Computed values

Within r2SCAN, orthorhombic Sr2NiSi (Amm2) is found to have an occupation n_3d per Ni atom of 9.0, an occupied Ni 3d band center relative to the Fermi level of -1.63 eV, an occupation n_3p per Si atom of 3.9 and an occupied Si 3p band center relative to the Fermi level of -2.19 eV.
A Sm(Cd) center in rhombohedral CdGa4As4Se (R3m) was studied in HSE06 (remark: 4f levels left out), where its (0/+1) charge transition level above the VBM equals 1.11 eV and its (0/+1) charge transition level below the CBM equals 0.00 eV.
Holes in triclinic ordered Hf0.75Ti0.25O2 (P-1) was studied in r2SCAN + SOC, where its Seebeck coefficient (1e+18 cm⁻³ doping, 600 K) equals 758 uV/K, its Seebeck coefficient (1e+19 cm⁻³ doping, 600 K) equals 560 uV/K, its Seebeck coefficient (1e+20 cm⁻³ doping, 600 K) equals 362 uV/K and its Seebeck coefficient (1e+21 cm⁻³ doping, 600 K) equals 166 uV/K.
Zr2Co21B6 (Fm-3m) was studied in r2SCAN, where its mean atomic volume equals 10.1 A^3/atom. In experiments on it, the volume is 10.26 Å³/atom (diffraction).
Sr2Ni2ZrS5 (C2/m) (at 300 K) was studied in r2SCAN, where its cutoff frequency for 50% of the phonon heat transport equals 53 cm^-1 and its cutoff frequency for 90% of the phonon heat transport equals 115 cm^-1.
tetragonal SrZn2InSn (I4mm) was studied in r2SCAN, where its EFG V_zz (Sn) equals 3.77 ×10²¹ V/m² and its EFG asymmetry parameter η at the Sn site equals 0.00.
Within r2SCAN + SOC, holes in Ca3TeS2 (P-3m1) is found to have a maximum S²σ/τ at 300 K of 4.2 ×10¹⁰ W/(m K² s), a maximum S²σ/τ at 600 K of 8.4 ×10¹⁰ W/(m K² s) and a maximum S²σ/τ at 900 K of 12 ×10¹⁰ W/(m K² s).
Within vdW-DF, monoclinic ScAgSe2 (C2/m) is found to have a mean atomic volume of 25.9 A^3/atom.
Within r2SCAN, rhombohedral CuSiAsS (R3m) (300 K) is found to have a lattice thermal conductivity (κ_l) along [100] of 17 W/m·K, a b-axis lattice thermal conductivity of 17 W/m·K and a lattice thermal conductivity κ_l in the c direction of 11 W/m·K.
Within MVS, trigonal Co6PtGe4 (P3m1) is found to have a magnetic moment per atom of 0.63 μB per atom.
A V(S) center in orthorhombic Cu2SiS3 (Cmc2_1) (8b site (0.16, 0.18, 0.38)) was studied in r2SCAN with HSE06 band edges (remark: further charges may be stable), where its zero-phonon line (ZPL) for hole capture at q = -1 equals 1.64 eV, its lattice relaxation energy for hole capture by the -1 charge state equals 0.37 eV, its average phonon energy ⟨ħω⟩ for hole trapping at a defect of charge -1 equals 26 meV, its classical energy barrier for hole capture by multiphonon emission at charge -1 equals 1.08 eV, its luminescence band maximum for radiative capture of a hole by the defect with charge -1 equals 1.27 eV and its 300 K emission peak width (FWHM) for capture of a VBM hole by the -1 charge state equals 0.34 eV.
Within r2SCAN, tetragonal Sc2Rh5CuSi2 (P4/mbm) is found to have an imaginary part of the dielectric constant due to interband transitions at 3 eV of 13 and an imaginary part of the dielectric constant due to interband transitions at 5 eV of 9.0.
Within HSE06+D3, triclinic C5H9F4Hg2NO2 (P1) is found to have a mean atomic volume of 10.6 A^3/atom.
rhombohedral BiGaO3 (R3c) was studied in r2SCAN, where its calculated nonpolar reference bandgap equals 2.87 eV.
rhombohedral ZrCo4Ga3 (R-3m) was studied in r2SCAN, where its 4d-projected local density of states at the Fermi level per eV per zirconium atom equals 0.26, its 3d-projected local density of states at the Fermi level per eV per cobalt atom equals 0.32, its 4s-projected local density of states at the Fermi level per eV per gallium atom equals 0.024 and its 4p-projected local density of states at the Fermi level per eV per gallium atom equals 0.12.
Within r2SCAN+U+rVV10, C2H10F4MoN2O2 (P-1) is found to have an EFG V_zz (Mo) of -10.3 ×10²¹ V/m², an EFG asymmetry parameter η at the Mo site of 0.86, an absolute value of eQV_zz/h at the molybdenum nucleus of 5.50 MHz and a Mo NQR frequency ν_NQR (highest line) of 1.49 MHz.